Calculated properties

Within HSE06, Rb3NaO [Pm-3m] is found to have a calculated least direct gap of 0.82 eV. Na2NiCl6 [Fm-3m] was studied in HSE06, where its calculated least direct gap equals 1.37 eV. trigonal Pb5Ta4O15 [P-3m1] was studied in HSE06, where its calculated least direct gap equals 4.07 eV, its calculated band gap with spin-orbit coupling equals 3.88 eV, its density equals 10.22 g/cm³ and its energy above competing phases equals 57 meV/atom. orthorhombic K2CuSb [Cmcm] was studied in r2SCAN, where its calculated least direct gap equals 1.49 eV. KSr2ScSe4 [C2/m] was studied in HSE06, where its calculated least direct gap equals 2.62 eV. monoclinic ZIS [P21/m] was studied in r2SCAN, where its calculated least direct gap equals 1.95 eV. When ZnIn2S4 (hexagonal, P63mc) is measured, the band gap is 2.5 eV (powder, 300 K, UV-Vis diffuse reflectance). cubic Cs2LiCo(CN)6 [Fm-3m] was studied in HSE06, where its calculated least direct gap equals 6.84 eV. MoSiTe3 [R-3] was studied in r2SCAN+rVV10, where its calculated least direct gap equals 1.54 eV. rhombohedral Na3Cu3As2 [R-3m] was studied in HSE06, where its calculated least direct gap equals 1.21 eV. Within HSE06, orthorhombic Ca2AcHF6 [Imm2] is found to have a calculated least direct gap of 6.19 eV. Within HSE06, rhombohedral NaGeBO4 [R3c] is found to have a calculated least direct gap of 5.21 eV. Within HSE06, MnBr2 [P-3m1] is found to have a calculated least direct gap of 4.61 eV. As measured, MnBr2 (P-3m1) has a band gap of 5.1 eV (film, 2 layers, 1.7 K, scanning tunnelling spectroscopy). Within HSE06, cubic germanium nitride [P-43m] is found to have a calculated least direct gap of 3.16 eV. rhombohedral MgGaCl3 [R3c] was studied in HSE06, where its calculated least direct gap equals 4.98 eV. TlAuI2 [I-42m] was studied in HSE06, where its calculated least direct gap equals 2.04 eV. monoclinic Mg2Mn3CrO8 [C2/m] was studied in r2SCAN, where its calculated least direct gap equals 0.39 eV. orthorhombic LiZn2BO4 [Pnma] was studied in r2SCAN, where its calculated least direct gap equals 3.52 eV. Within HSE06, NaBaLuF6 [I-4] is found to have a calculated least direct gap of 8.79 eV. monoclinic TiNbSbO6 [C2] was studied in HSE06, where its calculated least direct gap equals 3.33 eV. Within r2SCAN+rVV10, La(OH)3·5H2O [Cm] is found to have a calculated least direct gap of 5.01 eV. Within HSE06, rhombohedral BaSn3I8 [R-3m] is found to have a calculated least direct gap of 2.47 eV. Within HSE06, rhombohedral lithium orthoborate [R3c] is found to have a calculated least direct gap of 6.57 eV. Within r2SCAN+rVV10, trigonal lead metavanadate [P-3] is found to have a calculated least direct gap of 2.35 eV. In the lab, PbV2O6 (Pnma) shows a band gap of 2.6 eV. Within HSE06, trigonal Na7S2Cl3 [P3m1] is found to have a calculated least direct gap of 3.74 eV. monoclinic La2Pa4O13 [C2/m] was studied in r2SCAN, where its calculated least direct gap equals 2.03 eV. Within r2SCAN+rVV10, monoclinic potassium hexachlorotellurate [P21/c] is found to have a calculated least direct gap of 3.09 eV. Within r2SCAN, monoclinic Cs2KYF6 [P21/c] is found to have a calculated least direct gap of 7.60 eV. Na3GdO3 [Pm-3m] was studied in r2SCAN, where its calculated least direct gap equals 1.52 eV. Within r2SCANh, monoclinic calcium metagermanate [C2/c] is found to have a calculated least direct gap of 4.91 eV and a density of 4.01 g/cm³. Experimentally, CaGeO3 (perovskite, Pnma) has a density of 5.17 g/cm³. Within HSE06, monoclinic AgAuS [C2/m] is found to have a calculated least direct gap of 1.40 eV and a calculated band gap with spin-orbit coupling of 1.30 eV. Within HSE06, chalcopyrite lithium indium telluride [I-42d] is found to have a calculated least direct gap of 2.26 eV. When it is measured, the band gap is 1.5 eV (tetragonal, direct). monoclinic NaAsS2 [P21/c] was studied in HSE06, where its calculated least direct gap equals 2.02 eV. Experimentally, it has a band gap of 2.23 eV.